Simulation summary

r²SCAN with HSE06 band edges gives an In substitutional on Si (InSi) in full-Heusler Fe2TiSi (at the chemical potential limit most favorable to the defect) a formation energy with Fermi level in mid gap of 1.62 eV.
r²SCAN gives Ta3Mo5 in Im-3m, #229 a density of states within about 0.4 eV of the Fermi level of 0.563 states/eV per atom.
PBEsol predicts that AlB2-type TiB2 in P6/mmm (+2.4% biaxial strain in the (10-10) plane) has a volume of 8.7 Å³/atom. In experiments on unstrained TiB2 (P6/mmm), the volume is 8.59 Å³/atom (diffraction).
PET-OMat-S (machine-learned potential) gives Ge3Si4C3 in R3m, #160 (remark: without LO-TO splitting) a top optical phonon of 842 cm-1.
PBEsol predicts that Ge2Si5C in Pmm2, #25 has a lowest optical phonon at the zone centre (negative if imaginary) of 90.23 cm⁻¹.
r²SCAN predicts that Ti2O2N in C2/c has a least plasma energy over polarisations of 1.95 eV, a ratio of the second-greatest to the greatest of the three principal plasma energies of 0.74, a share of sunlight that a flat surface absorbs of 69 %, a transmittance of daylight through a film 200 nm thick of 5 %, a plasmonic quality −ε1/ε2 at 555 nm of 0.00 and a reflectance at 555 nm of 17 %.
r²SCAN predicts that RhSn in Pnma, #62 has a bulk modulus of 130 GPa.
r²SCAN gives Nd4Mg3Co2 in P2/m (remark: 4f moments left out; the magnetic order is undecided) a largest atomic moment of 1.35 μB, a magnetisation of 0.00 T, a size of the spin polarisation at Fermi level of 0.00 % and a lead of parallel spins over the best other order of -1 meV per magnetic atom.
r²SCAN gives Li5PS4Cl2 in Amm2, #38 a distance to the next valence band of 0.27 eV.
r²SCAN with HSE06 band edges gives N on O's site in Al2Si2O7 in C2/c (site 8f at 0.22 0.27 0.37, in the growth that favours it most) (remark: further charges may be stable) a formation energy with Fermi level at valence band top (charge 0) of 2.55 eV and a formation energy with Fermi level at valence band top (charge -1) of 5.53 eV.
r²SCAN+DMFT at 600 K with J = 0.41 eV and a fixed double counting predicts that ZrFeSb in F-43m (j: 0.41, double counting: fixed, bands: r2scan, kelvin: 600) has a magnetic ions' share of the states at the poorer edge of the gap by DMFT, taken as 0 if there is no gap or a wide band sets it of 0.00 %.
r²SCAN+rVV10 gives C2/c GdNbO4(010) on P42/mnm TiO2(100) a work of separation of 0.68 J/m², a shortest distance across of 1.92 Å and an interface dipole of -0.53 eV.
HSE06 predicts that Ba2SnBi2 in Cmc21 has a computed least direct gap of 0.60 eV and a computed band gap with spin-orbit coupling of 0.00 eV.
HSE06 gives Tl3ScNp2Te6 in C2/m, #12 a computed least direct gap of 1.18 eV.
r²SCAN predicts that SrMg2PtSn in I4mm, #107 has a unscreened plasma energy of free electrons of 4.75 eV, a least unscreened plasma energy over polarisations of 3.94 eV, a lowest plasmon of 10.85 eV, a plasmonic quality −ε1/ε2 at 633 nm of 0.39, a sunlight absorbed by an opaque piece of 41 % and a daylight through a 10 nm film of 31 %.
PBEsol predicts that In4NP2Sb in Pm has a density of states within about 0.2 eV of the Fermi level of 0.193 states/eV per atom.
r²SCAN with HSE06 band edges gives a Eu substitutional on Sr (EuSr) in Sr2ScGaO5 in Ima2, #46 a transition level above valence band (+1/0) of 2.54 eV and a transition level below conduction band (+1/0) of 1.96 eV.
r²SCAN gives BaMg6In6 in Immm a resistivity times mean free path along worst axis of 25.8 ×10⁻¹⁶ Ω m².
SevenNet-l3i5 (machine-learned potential) gives HfCuCd in P4/nmm, #129 an energy of formation of 0.07 eV/atom.
r²SCAN gives Nb5Mo3 in P4/mmm, #123 (ε_biax = +1% in the (100) plane) a lowest optical phonon at the zone centre (negative if imaginary) of 42.98 cm⁻¹.
r²SCAN predicts that MgSi5 in P21/m, #11 has a density of 2.29 g/cm³, an energy above competing phases of 74 meV/atom, a cohesive energy of 4.15 eV/atom and a states at Fermi level of 0.12 per eV per atom.
r²SCAN+rVV10 gives amorphous As5Te80Se15 (remark: a learned potential made the glass) a harmonic heat capacity (500 K) of 0.210 J/(g K) and a harmonic heat capacity (600 K) of 0.211 J/(g K).
r²SCAN+rVV10 predicts that C14H18CoN12O8 in P-1, #2 has an elastic constant (C11) of 24.7 GPa, an elastic constant (C12) of 21.0 GPa, an elastic constant (C13) of 17.3 GPa, an elastic constant (C22) of 40.6 GPa, an elastic constant (C23) of 11.2 GPa and an elastic constant (C33) of 18.2 GPa.
r²SCAN+D3(BJ) gives tetragonal AgInS2 ([100], [001] shear strain component = +4.5%) an energy relative to the unstrained cell of 3.005 meV/atom and a shear stress of 0.898 GPa.